Simulation summary

compound & symmetry & system & functional & remark & result & experimental value \\
\hline
crystalline Os3Zr on amorphous ZrO2 with 4.5 O/nm² between them & - & - & DFT-r2SCAN & a learned potential made the glass; this method failed its lab check & metal gate effective work function 4.209 eV & - \\
monoclinic ZrO2 & - & (Ca_Zr + C_O) complex & DFT-r2SCAN & - & relative energy of the most stable configuration found at 4.63 Å separation (q = -4, closest pair set to zero) -0.73 eV; relative energy of the most stable configuration found at 4.94 Å separation (q = -4, closest pair set to zero) -0.84 eV & - \\
La2NS & R-3m & - & DFT-r2SCAN & metallic, and in good metals electrons carry most of the heat & K/μ 2.00; longitudinal wave velocity 5.28 km s⁻¹; shear-wave speed c_s 2.89 km s⁻¹; v_m 3.22 km s⁻¹; T_D 343 K; theoretical minimum κ_L 0.79 W m-1 K-1 & - \\
Dy3NiAlS7 & P6_3 & evaluated at temperature T = 600 K & DFT-r2SCAN & - & cutoff frequency for 50% of the phonon heat transport in 100 nm grains 39 cm-1; cutoff frequency for 90% of the phonon heat transport in 100 nm grains 100 cm-1 & - \\
Ba3YRh2O9 & P-3m1 & - & DFT-r2SCAN & - & Drude plasma energy ħΩ_p 1.26 eV; Fermi velocity v_F (rms) 1.63 ×10⁵ m/s; figure of merit ρ_0λ 53.7 ×10⁻¹⁶ Ω m²; ħω_p,min 1.09 eV; plasma frequency along the direction where it is highest 1.34 eV; ρ × λ (best axis) 50.7 ×10⁻¹⁶ Ω m² & - \\
Cu2ZnSiS4 & Pmn2_1 & Mn_Zn center, in the growth limit that most favours this defect & r²SCAN with HSE06 band edges & - & defect formation energy ΔH_D,q (q = -1, E_F = E_V) 2.55 eV & - \\
CuSeO3 & C2/m & - & r²SCAN+rVV10 & - & volume per atom 14 Å³/atom & CuSeO3 (P-1): volume 13.20 Å³/atom (diffraction) \\
CuSi2P3 & Imm2 & - & HSE06 with spin–orbit coupling & - & ratio of c-axis electrical conductivity to relaxation time at room temperature without doping 0.0037 ×10¹⁸ per Ω m s; ratio of c-axis electrical conductivity to relaxation time at 600 K without doping 0.16 ×10¹⁸ per Ω m s; ratio of c-axis electrical conductivity to relaxation time at 900 K without doping 0.84 ×10¹⁸ per Ω m s & - \\
NbWMo & C2/m & at a pressure of 4 GPa & DFT-PBEsol & doubtful: the average over energy may be far from the value at the Fermi level itself, and can even change the other way & electronic density of states near the Fermi level (within about 0.2 eV) 0.479 states/eV per atom & - \\
TiNiSi-type NbOsSi & - & - & DFT-r2SCAN & - & net magnetic moment μ 0.0 μB per atom & - \\
Sr2CaZn & P4mm & - & r²SCAN+rVV10 & - & electronic density of states near the Fermi level (within about 0.2 eV) 0.913 states/eV per atom; avg. Fermi velocity v_F 3.485 10⁵ m/s & - \\
Fe2AgGe & P3 & - & DFT-r2SCAN & - & enthalpy of formation 0.0 eV per atom & - \\